DFT results

formula, symmetry, system, functional, remark, result, experiment
TiNbAs2, P63/mmc, -, "the learned potential PET-MAD, at its own relaxed structure and not DFT's", -, "volume in a learned potential, at its own relaxed structure 17.23 Å³ per atom; formation energy in a learned potential, at its own relaxed structures -0.917 eV per atom; energy above rivals in a learned potential, at its own relaxed structures 20 meV per atom", -
NiAs-type CuSn, -, +2.4% equibiaxial strain in (0001), PBEsol, -, "density of states within about 0.2 eV of the Fermi level 0.322 states/eV per atom; mean Fermi velocity 11.22 10⁵ m/s; Drude plasma energy (mean over directions) 8.154 eV; Drude plasma energy (in the basal plane) 8.461 eV; Drude plasma energy (along c) 7.501 eV; resistivity times mean free path, ρλ (mean over directions) 9.025 10⁻¹⁶ Ω m²", -
AlFeU, "Cmcm, No. 63", -, r2SCAN, -, density 10.63 g/cm³; energy above competing phases 76 meV/atom; cohesive energy 4.72 eV/atom; states at Fermi level 1.00 per eV per atom, -
Au3Ag, "Pmmn, No. 59", -, r2SCAN, -, energy of formation -0.05 eV per atom, -
Mo2Pa2O11, "Pmm2, No. 25", -, r2SCAN, -, net moment 0.00 μB per atom, -
Nb4Mn3NaO12, "Im-3, No. 204", "double counting: following, kelvin: 600", PBEsol+DMFT at 600 K, -, "magnetic ions' share of the states at the poorer edge of the gap by DMFT, taken as 0 if there is no gap or a wide band sets it 0.0 %; mean lasting moment of the Mn atoms by DMFT 4.8 μB", -
HfGeSi2O8, "Pmmm, No. 47", at 5 GPa, PBEsol, -, calculated smallest direct gap 1.643 eV, -
RuNi2Cu2, C2/m, +1.5% biaxial strain in the (100) plane, PBEsol, -, net moment 0.37 μB per atom, -
Mn4Se3Te, Pmm2, -, r2SCANh, -, calculated smallest direct gap 1.691 eV; largest spin moment on one atom 4.385 μB, -
Pb6S5Se(100) surface, "C2/m, No. 12", 19.2 Å thick film, RPBE, doubtful: it includes the strain energy of another functional's geometry, surface energy 0.24 J/m², -
V2CN, P-6m2, -, vdW-DF2, -, density of states within about 0.2 eV of the Fermi level 0.654 states/eV per atom; mean Fermi velocity 3.540 10⁵ m/s, -
lanthanum pentaphosphide, "P21/m, No. 11", start: r²SCAN, G0W0@r2SCAN, -, least direct gap by G0W0 from r2SCAN 1.34 eV; excess of the least direct gap over the band gap by G0W0 from r2SCAN 0.92 eV, -
CuEuTeF, "P4/nmm, No. 129", -, r2SCAN+rVV10, the magnetic order is undecided, net moment 1.75 μB per atom, -
B4CN4, "Amm2, No. 38", -, PBE, -, net moment 0.00 μB per atom, -
tetragonal strontium hafnium oxide, "I4/mcm, No. 140", -, r2SCAN, -, density 7.63 g/cm³; energy above competing phases 7 meV/atom; cohesive energy 6.98 eV/atom, "SrHfO3 (orthorhombic perovskite, Pnma): density 7.6 g/cm³"
anatase titanium(IV) oxide, -, -, revTPSS, -, energy of formation -3.04 eV per atom, "formation enthalpy -939.7 kJ/mol, or -3.246 eV/atom (anatase, 298 K)"
TiZr2N3, P-3m1, -, PBEsol, -, resistivity from phonons at 300 K (in the basal plane) 17.41 μΩ cm; resistivity from phonons at 300 K (along c) 15.09 μΩ cm; electron-phonon coupling constant λ 0.689; electrons' mean free path at 300 K 4.965 nm, -
Mn2K2AsP, "P4mm, No. 99", -, r2SCAN, -, largest atomic moment 3.98 μB; magnetisation 0.00 T; lead of parallel spins over the best other order -410 meV per magnetic atom, -
elemental tantalum, "Im-3m, No. 229", -, PBEsol, -, "density of states within about 0.2 eV of the Fermi level 1.305 states/eV per atom; mean Fermi velocity 6.122 10⁵ m/s; Drude plasma energy (mean over directions) 9.085 eV; resistivity times mean free path, ρλ (mean over directions) 4.133 10⁻¹⁶ Ω m²", "plasma energy 7.2 eV (295 K, Drude fit)"
Co2Tl2Te2Cl, "Cmmm, No. 65", "double counting: following, kelvin: 600", PBEsol+DMFT at 600 K, -, "magnetic ions' share of the states at the poorer edge of the gap by DMFT, taken as 0 if there is no gap or a wide band sets it 0.0 %", -
PbS, Pnma, -, r2SCAN+rVV10, -, density 7.58 g/cm³; energy above competing phases 14 meV/atom; cohesive energy 3.75 eV/atom, "PbS (Fm-3m): cohesive energy 574.2 kJ/mol (298.15 K, atomisation enthalpy at 298 K); PbS (galena, Fm-3m): density 7.597 g/cm³ (at STP)"
bulk Janus 3R-MoSSe, -, "ultrathin sheet, 5-layer-thick film", PET-OMat-S+D3(BJ) (machine-learned potential), -, cleavage energy 0.58 J/m², -
Rh2Y3Si3, "Cmcm, No. 63", -, r2SCAN+rVV10, -, net moment 0.00 μB per atom, -
Al(OH)F2, I41/amd, -, PBE, -, volume 12.2 Å³ per atom, -